Simulation summary

We ran r2SCAN+rVV10 on amorphous 82.4ZrO2–17.6Al2O3 (mol%) (remark: a learned potential made the glass) and found that its vibrational entropy (300 K) is 2.04 k_B per atom and its zero-point energy (ZPE) is 74.4 meV per atom.
We ran r2SCAN meta-GGA on EuFe4P12 in Im-3 and found that its convex hull distance ΔE_hull is 0.0 meV per atom, its energy of cohesion is 4.14 eV/atom, its N(EF) is 0.22 per eV per atom, its bare electronic specific heat coefficient γ is 9.0 mJ/(mol K²) and its density is 5.25 g/cm³.
When Heusler Mn2VAl in Fm-3m is calculated with PBEsol+DMFT, the electronic heat capacity coefficient is 24.576 mJ/(mol K²).
When Ca3Ir4Ge4 in Immm is calculated with r2SCAN meta-GGA, the convex hull distance ΔE_hull is 44 meV per atom, the energy of cohesion is 5.27 eV/atom, the N(EF) is 0.39 per eV per atom, the bare electronic specific heat coefficient γ is 10.1 mJ/(mol K²), the density is 9.10 g/cm³ and the formation energy with SOC is -0.684 eV/atom. Experimentally, Ca3Ir4Ge4 (I-43m) has a Sommerfeld coefficient of 25 mJ/(mol K²) (roughly, at low temperatures, from the heat capacity, on a polycrystal).
We ran r2SCAN meta-GGA on Nb3V8Al in P3m1 and found that its convex hull distance ΔE_hull is 108 meV per atom, its energy of cohesion is 5.06 eV/atom, its N(EF) is 1.11 per eV per atom, its bare electronic specific heat coefficient γ is 31.6 mJ/(mol K²) and its density is 6.65 g/cm³.
When SrMgCu2Si2 in P-3m1 is calculated with r2SCAN meta-GGA, the convex hull distance ΔE_hull is 86 meV per atom, the energy of cohesion is 3.75 eV/atom, the N(EF) is 0.39 per eV per atom, the bare electronic specific heat coefficient γ is 5.52 mJ/(mol K²) and the density is 4.48 g/cm³.
When Ba2PdAg3Sn4 in P-4m2 is calculated with r2SCAN meta-GGA, the convex hull distance ΔE_hull is 38 meV per atom, the energy of cohesion is 3.46 eV/atom, the N(EF) is 0.50 per eV per atom, the bare electronic specific heat coefficient γ is 11.7 mJ/(mol K²), the density is 7.44 g/cm³ and the formation energy with SOC is -0.478 eV/atom.
When zinc aluminum selenide (ZnAl2Se4) in Fd-3m is calculated with r2SCAN meta-GGA, the heat capacity at constant volume (50 K) is 42.7 J/(mol K), the heat capacity at constant volume (100 K) is 101.5 J/(mol K), the heat capacity at constant volume (200 K) is 147.7 J/(mol K), the heat capacity at constant volume (298 K) is 161.7 J/(mol K), the heat capacity at constant volume (600 K) is 171.5 J/(mol K) and the heat capacity at constant volume (1000 K) is 173.6 J/(mol K).
When Y2Ir3CuP4 in P-4m2 is calculated with r2SCAN meta-GGA, the convex hull distance ΔE_hull is 101 meV per atom, the energy of cohesion is 5.70 eV/atom, the N(EF) is 0.39 per eV per atom, the bare electronic specific heat coefficient γ is 9.2 mJ/(mol K²), the density is 9.73 g/cm³ and the formation energy with SOC is -0.993 eV/atom.
When a (100)-oriented TiNi3Al4 surface in I4/mmm (t_film = 3.9 Å) is calculated with PBEsol+DMFT, the electronic heat capacity coefficient is 33.576 mJ/(mol K²).
When ScNi6Si4 in P-6m2 is calculated with r2SCAN meta-GGA, the convex hull distance ΔE_hull is 0.0 meV per atom, the energy of cohesion is 5.28 eV/atom, the N(EF) is 0.47 per eV per atom, the bare electronic specific heat coefficient γ is 12.2 mJ/(mol K²) and the density is 6.39 g/cm³.
We ran PBEsol+DMFT on a (100) film of Co2Ge (about 7 Å thick, with Ir for the outermost Co) and found that its electronic heat capacity coefficient is 22.929 mJ/(mol K²).
When HfTi3MoSe10 in P3m1 is calculated with PBEsol+DMFT, the electronic heat capacity coefficient is 9.63 mJ/(mol K²).
We ran r2SCAN meta-GGA on BaSrAg2Zn2 in P-3m1 and found that its convex hull distance ΔE_hull is 18 meV per atom, its energy of cohesion is 2.34 eV/atom, its N(EF) is 0.57 per eV per atom, its bare electronic specific heat coefficient γ is 8.10 mJ/(mol K²) and its density is 5.77 g/cm³.
When NiSn2 in P-1 is calculated with r2SCAN meta-GGA, the convex hull distance ΔE_hull is 89 meV per atom, the energy of cohesion is 3.78 eV/atom, the N(EF) is 0.48 per eV per atom, the bare electronic specific heat coefficient γ is 3.39 mJ/(mol K²), the density is 8.06 g/cm³ and the formation energy with SOC is -0.047 eV/atom.
We ran r2SCAN+rVV10 on In3SbS2 in Pmn21 and found that its vibrational entropy at 50 K is 48.6 J/(mol K), its vibrational entropy at 100 K is 114.6 J/(mol K), its vibrational entropy at 200 K is 204.0 J/(mol K), its vibrational entropy at 298 K is 261.0 J/(mol K), its vibrational entropy at 600 K is 363.6 J/(mol K) and its vibrational entropy at 1000 K is 439.8 J/(mol K).
We ran r2SCAN meta-GGA on V5CrRu4 in P4/mmm and found that its convex hull distance ΔE_hull is 20 meV per atom, its energy of cohesion is 5.49 eV/atom, its N(EF) is 0.83 per eV per atom, its bare electronic specific heat coefficient γ is 19.6 mJ/(mol K²) and its density is 8.92 g/cm³.
When K4Ce3VO8 in R-3m is calculated with r2SCAN+U, the convex hull distance ΔE_hull is 86 meV per atom, the N(EF) is 0.67 per eV per atom, the bare electronic specific heat coefficient γ is 25.4 mJ/(mol K²) and the density is 4.73 g/cm³.
We ran r2SCAN+rVV10 on strontium subnitride (Sr2N) in P-3m1 and found that its convex hull distance ΔE_hull is 0.0 meV per atom, its energy of cohesion is 3.62 eV/atom, its N(EF) is 0.28 per eV per atom, its bare electronic specific heat coefficient γ is 1.98 mJ/(mol K²) and its density is 3.57 g/cm³. When Sr2N (R-3m) is measured, the density is 3.547 g/cm³ (X-ray).
We ran r2SCAN meta-GGA on Ti3Rh2Pd3 in P-62m and found that its convex hull distance ΔE_hull is 73 meV per atom, its energy of cohesion is 5.32 eV/atom, its N(EF) is 0.87 per eV per atom, its bare electronic specific heat coefficient γ is 16.40 mJ/(mol K²) and its density is 9.13 g/cm³.
When ZrVSi in P4/nmm is calculated with PBEsol+DMFT (remark: doubtful: differences from other cells or methods may come from unequal k-meshes, smearings or other settings), the electronic heat capacity coefficient is 3.939 mJ/(mol K²).
We ran PBEsol+DMFT on Co5Al4Si in P4/mmm and found that its electronic heat capacity coefficient is 23.87 mJ/(mol K²).
When Y3ScIn12 in P4/mmm is calculated with r2SCAN meta-GGA, the convex hull distance ΔE_hull is 1 meV per atom, the energy of cohesion is 3.32 eV/atom, the N(EF) is 0.48 per eV per atom, the bare electronic specific heat coefficient γ is 17.9 mJ/(mol K²) and the density is 7.28 g/cm³.
When SrCaGe in Pnma is calculated with r2SCAN meta-GGA, the vibrational entropy at 50 K is 16.2 J/(mol K), the vibrational entropy at 100 K is 47.1 J/(mol K), the vibrational entropy at 200 K is 91.5 J/(mol K), the vibrational entropy at 298 K is 120.0 J/(mol K), the vibrational entropy at 600 K is 171.3 J/(mol K) and the vibrational entropy at 1000 K is 209.4 J/(mol K).
We ran r2SCAN meta-GGA on TiMnGa2 in P4/mmm and found that its convex hull distance ΔE_hull is 37 meV per atom, its energy of cohesion is 3.76 eV/atom, its N(EF) is 0.61 per eV per atom, its bare electronic specific heat coefficient γ is 5.72 mJ/(mol K²) and its density is 6.79 g/cm³.
When MoMn2AlB4 in Pmmm is calculated with PBEsol+DMFT, the electronic heat capacity coefficient is 54.656 mJ/(mol K²).
When CaNi2O4 in P2/c is calculated with r2SCAN+U, the vibrational entropy at 50 K is 4.2 J/(mol K), the vibrational entropy at 100 K is 21.0 J/(mol K), the vibrational entropy at 200 K is 70.0 J/(mol K), the vibrational entropy at 298 K is 116.9 J/(mol K), the vibrational entropy at 600 K is 221.2 J/(mol K) and the vibrational entropy at 1000 K is 305.9 J/(mol K).
We ran r2SCAN meta-GGA on co-substituted Cu3Sn (Pd on 12/30 Cu sites, Ga on 2/10 Sn sites) and found that its relative formation volume ΔVf/V_elements is -9.83 %, its formation enthalpy is -0.263 eV/atom and its E_hull (compound itself excluded from the hull) is 0.064 eV/atom.
When CoPt3O6 in Cmmm is calculated with r2SCAN, quasi-harmonic to first order, at constant pressure, with the electrons' part, if any, the r2SCAN-calculated heat capacity Cp at 300 K is 184 J/(mol K).
When Hf3Te2 in I4/mmm is calculated with r2SCAN+rVV10, the equilibrium volume at 300 K is 25.00 Å³ per atom, the crystal density (300 K) is 10.50 g/cm³, the bulk modulus without zero-point or thermal effects is 44 GPa, the volumetric elastic modulus at 0 K is 43 GPa, the volumetric elastic modulus at 300 K is 40 GPa and the constant-pressure heat capacity at 300 K is 123.5 J/(mol K).
We ran PBEsol+DMFT on Co6AgAl2 in Fmmm and found that its electronic heat capacity coefficient is 122.40 mJ/(mol K²).
We ran r2SCAN+U on colquiriite-type LiCaCrF6 and found that its heat capacity at constant volume (50 K) is 27.0 J/(mol K), its heat capacity at constant volume (100 K) is 79.2 J/(mol K), its heat capacity at constant volume (200 K) is 152.1 J/(mol K), its heat capacity at constant volume (298 K) is 184.5 J/(mol K), its heat capacity at constant volume (600 K) is 213.3 J/(mol K) and its heat capacity at constant volume (1000 K) is 220.5 J/(mol K).